Calculated properties

inverse Heusler AlFe2Ni by r2SCAN -> saturation magnetization 1.27 T, degree of spin polarisation at the Fermi energy 25 % [experiment: saturation moment per atom 1.115 μB (inverse Heusler, Hg2CuTi type, SQUID magnetometry)]
Na5O10P3 (C2/c, monoclinic) by r2SCAN -> frequency of the highest polar LO mode 1246 1/cm
As6BGa5 (Pmm2, orthorhombic) by GFN1-xTB (tight binding) -> V/N 22 Å^3/atom
PtRu (P4/mmm, tetragonal) by HSE06 -> V/N 14 Å^3/atom